According to PBEsol+DMFT, Zr2PdAuGa2 (P-3m1) (2 + 2 superlattice) has a linear specific heat coefficient γ of 7.302 mJ/(mol K²).
At the PBEsol+DMFT level, tetragonal tantalum iron silicide (Ta2FeSi2) (P4/mbm) (under 8 GPa pressure) shows a linear specific heat coefficient γ of 2.435 mJ/(mol K²).
According to PBEsol+DMFT, YFeGa (P4/nmm) has a linear specific heat coefficient γ of 5.484 mJ/(mol K²).
At the PBEsol+DMFT level, tetragonal Pd5SbGe (P4/mmm) shows a linear specific heat coefficient γ of 5.964 mJ/(mol K²).
At the PBEsol+DMFT level, orthorhombic iron cobalt boride (Fe2CoB2) (Immm) (under 5 GPa pressure) shows a linear specific heat coefficient γ of 39.830 mJ/(mol K²).
According to PBEsol+DMFT, the (101) surface of CoPd2Al3 (P4/mmm) (11.1 Å film) has a linear specific heat coefficient γ of 8.232 mJ/(mol K²).
At the PBEsol+DMFT level, MgLu2Ni9 (R3m) shows a linear specific heat coefficient γ of 69.04 mJ/(mol K²).
At the PBEsol+DMFT level, orthorhombic magnesium chromium iron boride (MgCrFe2B4) (Pmmm) shows a linear specific heat coefficient γ of 34.544 mJ/(mol K²).
At the PBEsol+DMFT level, hexagonal yttrium cobalt bismuth antimonide (Y6CoBiSb) (P-6) shows a linear specific heat coefficient γ of 31.806 mJ/(mol K²).
According to PBEsol+DMFT, rhombohedral scandium platinum nickel germanide (Sc4PtNi2Ge) (R-3m) has a linear specific heat coefficient γ of 15.608 mJ/(mol K²).
According to PBEsol+DMFT, the (110) face of tetragonal ZrPdAg intermetallic (I4mm) (slab thickness = 4.9 Å) has a linear specific heat coefficient γ of 6.543 mJ/(mol K²).
According to PBEsol+DMFT, the (110) face of cubic ScHfRhCo intermetallic (F-43m) (slab thickness = 8.9 Å) has a linear specific heat coefficient γ of 8.256 mJ/(mol K²).
According to PBEsol+DMFT, the (100) face of orthorhombic Y2ZrCo2 intermetallic (Immm) (slab thickness = 3.8 Å) has a linear specific heat coefficient γ of 8.005 mJ/(mol K²).
At the PBEsol+DMFT level, rhombohedral iron antimonide (Fe2Sb3) (R-3c) shows a linear specific heat coefficient γ of 17.615 mJ/(mol K²).
In experiments on SrMoO3 (Imma), the Sommerfeld coefficient is 7.9 mJ/(mol K²) (roughly, from the heat capacity, on single crystals). According to PBEsol+DMFT, SrMoO3 (Imma) (-1.6% biaxial strain in the (001) plane) has a linear specific heat coefficient γ of 6.365 mJ/(mol K²).
At the PBEsol+DMFT level, ScFe6Ge4 (R-3m) (remark: not the ground state) shows a linear specific heat coefficient γ of 276.6 mJ/(mol K²).